Computed values

r2SCAN gives hexagonal CaY2Al6 (space group P6/mmm) an unscreened free-carrier plasma energy ħω_p of 4.59 eV, a lowest unscreened intraband plasma energy over electric-field directions of 4.05 eV, a lowest plasmon energy of 14.10 eV, an opaque-surface solar absorptance α_sol of 43 %, a visible light transmittance of a 10 nm film of 20 % and a spectral extent of optical hyperbolicity of 0.00 eV.
r2SCAN+rVV10 with HSE06 band edges gives interstitial H in Ag2SnSe2S (space group Cmc21) a transition level ε(0/+) measured from the VBM of 0.80 eV and a transition level ε(0/+) measured down from the CBM of 0.01 eV.
r2SCAN gives Ca4Os6O19 (space group I23) a compression modulus of 136 GPa.
HSE06 + SOC predicts that holes in BaO2 (space group C2/c) has a Seebeck coefficient at 600 K and a carrier concentration of 1e+18 cm⁻³ of 846 μV/K, a Seebeck coefficient at 600 K and a carrier concentration of 1e+19 cm⁻³ of 648 μV/K, a Seebeck coefficient at 600 K and a carrier concentration of 1e+20 cm⁻³ of 450 μV/K and a Seebeck coefficient at 600 K and a carrier concentration of 1e+21 cm⁻³ of 257 μV/K.
r2SCAN predicts that tetragonal FrReO4 (space group I41/a) has a volume per atom of 22.6 Å3/atom.
r2SCAN gives trigonal PdAl35N36 (space group P3m1) a maximum local magnetic moment of 1.10 μB, a volume magnetization μ0M of 0.00 T and a FM stabilisation energy against the most favourable competing order of -13 meV per magnetic atom.
GW (G0W0@r2SCAN) gives monoclinic C10H10Br6IN2P (space group C2/m) (at 2 gigapascals) a computed bandgap energy of 2.41 eV.
r2SCAN predicts that cubic CsCdCl3 (space group Pm-3m) has a lowest zone-center optical phonon frequency (negative if imaginary) of 53.36 cm^-1.
r2SCAN predicts that trigonal ordered Ba0.5Sr0.5MgSn (space group P-3m1) has a minimum magnesium–tin bond distance d_min of 2.90 Å, a minimum strontium–magnesium bond distance d_min of 3.44 Å and a minimum barium–tin bond distance d_min of 3.75 Å.
r2SCAN+rVV10 and r2SCAN gives monoclinic InSbSe (space group Cm) a maximum TSM electromechanical coupling k² of 1.5 %, a highest transverse thin-film piezoelectric coefficient e31,f of 0.10 C/m2 and a maximum piezoelectric energy-harvesting figure of merit (FOM) of 0.1 GPa.
HSE06 gives rhombohedral RbPd2S3 (space group R-3m) a computed minimum direct band gap of 1.85 eV and a computed band gap with SOC of 1.81 eV.
r2SCAN+rVV10 gives monoclinic PtBi5 (space group Cm) a spectral extent of optical hyperbolicity of 0.00 eV and an average interband dielectric loss factor ε″ over the 800–2500 nm band of 67.
r2SCAN+rVV10 shifted to the HSE06 gap gives monoclinic Rh(NH3)3Cl3 (space group P21/m) a direct optical absorption onset E_onset at 1 μm⁻¹ of 4.49 eV, a computed excess of the optical onset over the energy gap of 0.13 eV, a direct optical absorption onset E_onset at 10 μm⁻¹ of 4.66 eV, an α_dir(589 nm) of 0.00 per μm and an ideal solar conversion efficiency of a 0.5 micron thick PV cell without phonon-assisted absorption of 0.0 %.
PBEsol predicts that the (010) surface of Ir7Rh3 (space group C2/m) (5.7 Å film) has a vacuum work function of 5.34 eV.
r2SCAN gives trigonal Ti8Al4C3O (space group P-3m1) an unscreened free-carrier plasma energy ħω_p of 3.28 eV, a lowest unscreened intraband plasma energy over electric-field directions of 1.03 eV, a lowest plasmon energy of 16.60 eV, an opaque-surface solar absorptance α_sol of 48 %, a visible light transmittance of a 10 nm film of 27 % and a spectral extent of optical hyperbolicity of 0.00 eV.
HSE06 predicts that trigonal MgCdZnP2 (space group P3m1) has an ω_max(Γ) in HSE06 without LO-TO splitting of 315 cm^-1, an IR intensity of the strongest mode (HSE06) of 1714 km/mol per formula unit, a volume-normalized sum of all IR mode intensities calculated with HSE06 of 27.92 km/mol per Å³, a HSE06-calculated ratio of the strongest infrared line's strength to the summed strength of all lines of 61 % and a HSE06 frequency of the most intense IR mode of 276 cm^-1.
r2SCAN predicts that triclinic In12Ga6Bi (space group P-1) has a formation energy from the elements of 0.04 eV atom⁻¹.
r2SCAN gives cubic CaAu5 (space group F-43m) an unscreened free-carrier plasma energy ħω_p of 4.53 eV, a LSPR quality factor −ε′/ε″ (λ = 633 nm) of 0.48, an opaque-surface solar absorptance α_sol of 38 %, a visible light transmittance of a 10 nm film of 28 % and an average interband dielectric loss factor ε″ over the 800–2500 nm band of 33.
r2SCAN gives orthorhombic Sc5Si6 (space group Cmmm) a Sc-3d N(EF) per eV per Sc atom of 0.57 and a Si-3p N(EF) per eV per Si atom of 0.14.
r2SCAN gives Ca2CuAu (space group Amm2) a minimum copper–gold bond distance d_min of 2.62 Å, a minimum calcium–copper bond distance d_min of 3.05 Å and a minimum calcium–gold bond distance d_min of 3.07 Å.
PET-MAD-S 1.6 (machine-learned potential) predicts that Ge3TaC (space group Pm-3m) has an ω_max(Γ) of the simulation cell of 320.1 cm^-1.
r2SCAN+rVV10 gives tetragonal Zr2InBi2 (space group P4/mbm) a reflectance at a wavelength of 450 nm of 51 %, a reflectance at a wavelength of 550 nm of 48 %, a reflectance at a wavelength of 633 nm of 53 % and a reflectance at a wavelength of 650 nm of 53 %.
r2SCAN+U predicts that perovskite TmCrO3 has an electron band mass of 1.40 m_0.
r2SCAN gives GdCo9Si4 (space group I4/mcm) a formation energy from the elements of -0.39 eV atom⁻¹.
r2SCAN gives tetragonal VPd5Au4 (space group P4/mmm) a volume per atom of 15.8 Å3/atom.
r2SCAN+rVV10 gives tetragonal C10H4Cl4O2 (space group I41/a) an energy above the hull (EAH) of 520 meV atom⁻¹, an atomisation energy per atom of 4.81 eV atom⁻¹ and a density ρ of 1.71 g/cm3.
r2SCAN+rVV10 predicts that Ba2AgP2 (space group C2/m) has a mean net atomic charge of Ba from Bader analysis of 1.29 e, a mean net atomic charge of Ag from Bader analysis of -0.17 e and a mean net atomic charge of P from Bader analysis of -1.21 e.
r2SCAN+SOC gives rhombohedral In4SeS2 (space group R-3m) (remark: doubtful) a DOS within ~0.2 eV of EF of 0.369 states/eV per atom.
r2SCAN gives tetragonal AlC2P(1 1 0) (space group I-42d) a surface energy γ of 2.74 J m⁻².
r2SCAN gives tetragonal LiSi2B (space group P42/nmc) (at T = 600 K) a phonon frequency below which 50% of the heat is carried of 119 cm^-1 and a phonon frequency below which 90% of the heat is carried of 217 cm^-1.
Experiment gives LaCoGe (P4/nmm) a volume of 20.60 Å³/atom (diffraction). revTPSS predicts that tetragonal LaCoGe (space group P4/nmm) has a volume per atom of 20.0 Å3/atom.
r2SCAN+rVV10 predicts that W2CrZn3Al6 (space group P21/m) has a density ρ of 7.46 g/cm3, a formation energy with respect to competing phases of 40 meV atom⁻¹, an atomisation energy per atom of 4.12 eV atom⁻¹ and a D(EF) of 0.21 per eV per atom.